NbGaF6 (P312), neutral F vacancy, 24-atom cell by HISS (remark: doubtful) → theoretical max. energy gap near EF 3.734 eV
GaAlNP (Pmn21), Ga(P)^× defect, 32-atom cell by HSE → theoretical max. energy gap near EF 0.837 eV, theoretical energy separation between the highest filled and lowest empty states 0.837 eV
rhombohedral antimony(III) telluride, Y(Sb) defect, 1 in 14 by HSE06+D3 → theoretical max. energy gap near EF 0.881 eV, theoretical energy separation between the highest filled and lowest empty states 0.881 eV [measured: undoped Sb2Te3 (R-3m): band gap 0.28 eV]
B3Si (Imma), C substituting for B (site 4 of 4), 1 in 24 by r²SCAN → theoretical max. energy gap near EF 1.568 eV, theoretical energy separation between the highest filled and lowest empty states 0.000 eV [measured: undoped B3Si (Imma): band gap 2.0 eV (diffuse reflectance)]
ordered In0.8Ga0.2N (Imm2), Vac(N)^× defect (next to 4 In), 30-atom cell by HSE → theoretical max. energy gap near EF 1.578 eV, theoretical energy separation between the highest filled and lowest empty states 0.000 eV [measured: In0.8Ga0.2N (alloy, P63mc): band gap 0.98 eV (film, 10 K, photoluminescence)]
Ga6AlP7 (R3m), Te substituting for P (site 3 of 7), 1 in 21 by DFT-LDA → theoretical max. energy gap near EF 1.234 eV, theoretical energy separation between the highest filled and lowest empty states 0.000 eV
orthorhombic calcium zirconium oxide (Pnma), Hf(Ca) defect, 1 in 8 by HSE → theoretical max. energy gap near EF 5.686 eV, theoretical energy separation between the highest filled and lowest empty states 0.000 eV
Pb3Sn2S3Te2 (Cm), P(S) defect (next to 5 Pb and 1 Sn), 1 in 9 by r²SCAN → theoretical max. energy gap near EF 0.519 eV, theoretical energy separation between the highest filled and lowest empty states 0.000 eV
MgZnSnO4 (Cm) by r²SCAN50 → theoretical max. energy gap near EF 5.471 eV, theoretical energy separation between the highest filled and lowest empty states 5.471 eV
Zr3S2Se4 (P3m1) by M06-2X → theoretical max. energy gap near EF 3.400 eV, theoretical energy separation between the highest filled and lowest empty states 3.400 eV
LaLu2TaO7 (Cmcm) by HSE → theoretical max. energy gap near EF 5.206 eV, theoretical energy separation between the highest filled and lowest empty states 5.206 eV
Sb2Se3, S substituting for Se (site 1 of 2) in a sheet, 1 in 18 by HISS → theoretical max. energy gap near EF 1.944 eV, theoretical energy separation between the highest filled and lowest empty states 1.944 eV
post-perovskite magnesium metasilicate by HSE → theoretical max. energy gap near EF 7.040 eV, theoretical energy separation between the highest filled and lowest empty states 7.040 eV [measured: MgSiO3 (enstatite, Pbca): band gap 8.8 eV (300 K, normal-incidence specular reflectance)]
ordered Cd0.25Zn0.75S0.75Se0.25 (Pma2), Al(Cd) defect, 1 in 4 by HSE → theoretical max. energy gap near EF 2.588 eV, theoretical energy separation between the highest filled and lowest empty states 0.000 eV
Na2TlAs (P21/m), Pb substituting for Na (next to 4 As, 5 Na and 3 Tl), 1 in 24 by HSE → theoretical max. energy gap near EF 0.608 eV, theoretical energy separation between the highest filled and lowest empty states 0.000 eV
KZn4P3 (R-3m), Hg(Zn) defect (4-fold site), 1 in 16 by PBE0 → theoretical max. energy gap near EF 1.548 eV, theoretical energy separation between the highest filled and lowest empty states 1.548 eV
Sn2CN2O (Pccn), Ge(N) defect, 1 in 16 by DD-RSH-CAM (remark: doubtful) → theoretical max. energy gap near EF 1.028 eV
Sr2SnO4 (P42/ncm), Gd substituting for Sr, 1 in 8 by CAM-B3LYP → theoretical max. energy gap near EF 4.749 eV, theoretical energy separation between the highest filled and lowest empty states 0.000 eV [measured: undoped Sr2SnO4 (Cmce): optical gap 4.6 eV (roughly, at an unstated temperature, by optical absorption)]
LiMnSb (P4/nmm) by HSE → theoretical max. energy gap near EF 1.283 eV, theoretical energy separation between the highest filled and lowest empty states 1.283 eV, largest local spin magnetic moment μ_spin 4.373 Bohr magnetons
Mg3Cd4S4Se3 (P1), Te(S) defect (next to 1 Cd and 3 Mg), 1 in 8 by HSE → theoretical max. energy gap near EF 2.443 eV, theoretical energy separation between the highest filled and lowest empty states 2.443 eV
magnesium acetylide (P42/mnm), Pd(Mg) defect, 1 in 16 by HSE (remark: doubtful: the cell's symmetry or starting geometry may have kept it from a lower structure) → theoretical max. energy gap near EF 3.214 eV, theoretical energy separation between the highest filled and lowest empty states 3.214 eV
MgZn2Te3 (Cc), Se(Te) defect (site 3 of 3), 1 in 18 by HSE → theoretical max. energy gap near EF 2.438 eV, theoretical energy separation between the highest filled and lowest empty states 2.438 eV
AgAs2 (P21/c), Cu(Ag) defect, 1 in 8 by sX-LDA → theoretical max. energy gap near EF 0.745 eV, theoretical energy separation between the highest filled and lowest empty states 0.745 eV
In5AlP4Sb2 (P1), Ru(In) defect (site 1 of 5), 1 in 20 by r²SCAN → theoretical max. energy gap near EF 0.217 eV, theoretical energy separation between the highest filled and lowest empty states 0.000 eV
Ca4Hf4Ge4O19Cl (C2) by HSE → theoretical max. energy gap near EF 4.805 eV, theoretical energy separation between the highest filled and lowest empty states 0.000 eV
MgAlNO (Pca21), Cu(Mg) defect, 1 in 8 by GGA-PBEsol (remark: doubtful) → theoretical max. energy gap near EF 2.355 eV
Mg8PSe7 (Immm), close pair by HSE → theoretical max. energy gap near EF 2.383 eV, theoretical energy separation between the highest filled and lowest empty states 2.383 eV, pair association energy (negative favors association) -0.824 eV
CaH2O2 (P-3m1), Vac(O)^× defect, 45-atom cell by r²SCAN → theoretical max. energy gap near EF 4.719 eV, theoretical energy separation between the highest filled and lowest empty states 4.719 eV
stannite Cu2CdSnSe4 (I-42m), P substituting for Cu, 25% P by HSE → theoretical max. energy gap near EF 0.703 eV, theoretical energy separation between the highest filled and lowest empty states 0.703 eV [measured: undoped Cu2CdSnSe4 (stannite, I-42m): band gap 0.9 eV (298 K)]
ordered Cd0.75Zn0.25S0.75Te0.25 (P1) by r²SCAN0 → theoretical max. energy gap near EF 2.397 eV, theoretical energy separation between the highest filled and lowest empty states 2.397 eV
Mg2IrInO6 (R3), neutral In-on-Ir antisite, 40-atom cell by GGA-PBEsol (remark: not the ground state) → theoretical max. energy gap near EF 1.631 eV, theoretical energy separation between the highest filled and lowest empty states 0.000 eV
delafossite YCuO2 (R-3m) by MN15 → theoretical max. energy gap near EF 5.832 eV, theoretical energy separation between the highest filled and lowest empty states 5.832 eV [measured: YCuO2 (phase not stated): optical gap 3.5 eV]